Ga4CdSb4Se (No. 160) by DFT-r2SCAN => calculated E_gap 0.4 eV
V3B2 (P4/mbm) by M06-SX => calculated E_gap 0.0 eV; vs experiment: band gap 0 eV (metallic, no gap)
SrLa2SnO6 (R3), R3 order with 71% unlike pairs by AM05 (remark: doubtful: a label or description may not fit the structure that was computed) => calculated E_gap 3.5 eV
α-Rh2As by DFT-HSE06 => calculated E_gap 0.0 eV
VTaO5 (No. 2) by PBE0 => calculated E_gap 4.0 eV
FeAlB2O6 (No. 148) by DFT-HSE06 => calculated E_gap 3.8 eV
cadmium diarsenide (CdAs2) (No. 164) by HSE06 with spin-orbit coupling => calculated E_gap 0.0 eV; vs experiment: CdAs2 (I4122): band gap 1.0 eV (298 K)
SnLa31O32Se8S16 (No. 35) by DFT-HSE06 => calculated E_gap 1.4 eV
cadmium telluride (CdTe) by B3PW91 => calculated E_gap 1.7 eV; vs experiment: band gap 1.5 eV (sphalerite, at Γ)
CdZn2BeTe4 (No. 111) by evGW@r2SCAN => calculated E_gap 2.7 eV
SnTiO3 (No. 87) by r2SCAN+rVV10 => calculated E_gap 1.4 eV; vs experiment: SnTiO3 (R-3): band gap 1.82 eV (powder, diffuse reflectance)
In2Zn5S8 (No. 119), [110] axis strained uniaxially by +1.6% by DFT-PBEsol => calculated E_gap 1.5 eV; vs experiment: unstrained In2Zn5S8 (P3m1): band gap 2.88 eV (powder, diffuse reflectance)
Ni5Ta3Sb5 (No. 5) by DFT-HSE06 => calculated E_gap 0.8 eV
InTaCl6 (R-3m) by DFT-HSE06 => calculated E_gap 3.1 eV
Cu2Mg2Y (No. 139) by DFT-r2SCAN => calculated E_gap 0.0 eV
ErKS2 (No. 166) by r2SCAN+rVV10 (remark: 4f levels left out) => calculated E_gap 2.7 eV
thortveitite (scandium disilicate), (100)-plane biaxial strain: +3%, cell clamped out of plane by mBEEF => calculated E_gap 4.5 eV
AuLa5S4 (No. 12) by DFT-HSE06 => calculated E_gap 0.0 eV
PdHfGe (No. 189) by DFT-r2SCAN => calculated E_gap 0.0 eV
PbS2 (P-3m1) by HSE06+D3 => calculated E_gap 0.8 eV
BiAl2Sb (No. 122) by DFT-HSE06 => calculated E_gap 1.3 eV
ordered Rb1.5K0.5Po (No. 115) by r2SCAN+rVV10 => calculated E_gap 1.8 eV
RuGdLa3I5 (No. 1) by DFT-HSE06 => calculated E_gap 0.4 eV
PuCd2Cs3Cl9 (No. 164) by r2SCAN+U => calculated E_gap 0.0 eV
Zn2Cd2MgSe5 (No. 44) by DD-RSH-CAM => calculated E_gap 2.6 eV
InAl4P2Sb3 (No. 44), +1.5% strain along [001], no Poisson relaxation by vdW-DF2 => calculated E_gap 0.2 eV
AlGa2InSe6(001) surface (No. 15), 9.8 Å thick layer by DFT-HSE06 => calculated E_gap 2.1 eV
Rb2RuBr2F4 (P-1) by DFT-HSE06 => calculated E_gap 2.1 eV
AlInCu2Se3S (No. 1) by DFT-r2SCAN => calculated E_gap 0.8 eV
C6H18Cl4CoN2 (No. 2) by r2SCAN+rVV10 => calculated E_gap 2.2 eV
C7H10Cl3NO4 (No. 144) by DFT-HSE06 => calculated E_gap 5.8 eV
LiCl5 (No. 8) by DFT-HSE06 => calculated E_gap 3.4 eV